First-principles data

HISS predicts that the (11-20) surface of EuAuAs (space group P63/mmc) (6.6 Å film) has an average DOS within approximately ±0.2 eV of the Fermi level of 0.082 states/eV per atom, a spin polarization near the Fermi level of 70.88 % and a max. atomic spin moment m<sub>s</sub> of 6.970 μ_B.

r2SCAN+rVV10 with HSE06 band edges predicts that R-3m MgAl2Se4(0001) on Pn-3m Cu2O(111) has a valence band offset E<sub>v</sub>(MgAl<sub>2</sub>Se<sub>4</sub>) − E<sub>v</sub>(Cu<sub>2</sub>O) of -0.497 eV and a conduction band offset E<sub>c</sub>(MgAl<sub>2</sub>Se<sub>4</sub>) − E<sub>c</sub>(Cu<sub>2</sub>O) of -0.491 eV.

r2SCAN, at 300 K with vibrations gives V8O15 (space group P-1) a V(300 K) from r2SCAN with phonon contributions of 10.02 Å³/atom. As measured, it has a volume of 9.90 Å³/atom (diffraction).

r2SCAN+rVV10 gives CsPmTiSe4 (space group P21/m) an electron effective mass along b of 0.98 m_e, an electron effective mass at 12° from the a axis of 4.1 m_e and a conduction-band effective mass at 12° from the normal to the (001) plane of 7.3 m_e.

HSE gives the neutral hydrogen interstitial in Rh<sub>2</sub>SrSiAs (space group I4mm, tetragonal) (25 atoms per supercell) an average DOS within approximately ±0.4 eV of the Fermi level of 0.363 states/eV per atom.

r2SCAN+U+rVV10 gives Cs2CaVBr6 (space group R-3m) a largest on-site spin moment (sphere-integrated) of 2.58 μ_B.

r2SCAN, for its lowest face gives YCu2Ge2 (space group I4/mmm) a specific surface energy of 1.05 J m⁻² and a work function of 4.13 eV.

HSE gives Bi<sub>2</sub>TeS<sub>2</sub> (space group R3m, rhombohedral) a theoretical energy gap of 1.15 eV.

GGA-PBEsol predicts that ordered TiNi<sub>2</sub>In<sub>0.5</sub>Ga<sub>0.5</sub> (space group P4/mmm, tetragonal) has an atomic volume of 13.2 Å³/atom.

r²SCAN gives TlAuNpS3 (space group Cmcm) a cohesive energy of the solid of 4.24 eV atom⁻¹, a calculated density of 7.96 g/cm³ and a formation energy E<sub>f</sub> calculated with spin–orbit coupling (SOC) of -1.079 eV atom⁻¹.

r²SCAN gives Zn<sub>2</sub>Pt<sub>5</sub>Ge (space group Pbam, orthorhombic) an atomic volume of 14.7 Å³/atom.

r2SCAN+rVV10 predicts that ErTeI (space group Pmmn, orthorhombic) has a κ<sub>L</sub> along a at room temperature (BTE, r2SCAN) of 4.40 W/m·K, a BTE-calculated b-direction phonon thermal conductivity κ<sub>ph</sub> at room temperature in r2SCAN of 4.09 W/m·K, a κ<sub>ph</sub> ∥ c (300 K, BTE, r2SCAN) of 0.57 W/m·K, a phonon MFP at 50% of cumulative κ<sub>L</sub> at room temperature from the Boltzmann transport equation with r2SCAN of 22.7 nm, a directionally averaged lattice thermal conductivity κ<sub>l</sub> at room temperature for a monoisotopic composition (Peierls–Boltzmann equation, r2SCAN) of 3.04 W/m·K and a τ<sub>4ph</sub>⁻¹/τ<sub>tot</sub>⁻¹ for heat-carrying modes (r2SCAN-BTE, T = 300 K) of 15.1 %.

HSE gives the (010) surface of AuGaSe2 (space group Pna21) (4.3 Å film) a theoretical smallest direct gap of 2.849 eV.

r2SCAN+rVV10 gives HoSI (space group Pmmn, orthorhombic) (remark: 4f levels left out) a layer exfoliation energy of 12.0 meV Å⁻², an energy of exfoliation of 44 meV per atom, a monolayer IP of 6.87 eV, a monolayer electron affinity of 3.73 eV and a layer thickness d (between outermost atomic centres) of 6.63 Å.

WC predicts that AlGaFe (space group I4mm, tetragonal) has an atomic volume of 12.7 Å³/atom.

r²SCAN gives AlRuLa (space group Pnma, orthorhombic) an absorptive part of the interband relative permittivity at 3 eV of 15 and an absorptive part of the interband relative permittivity at 5 eV of 7.3.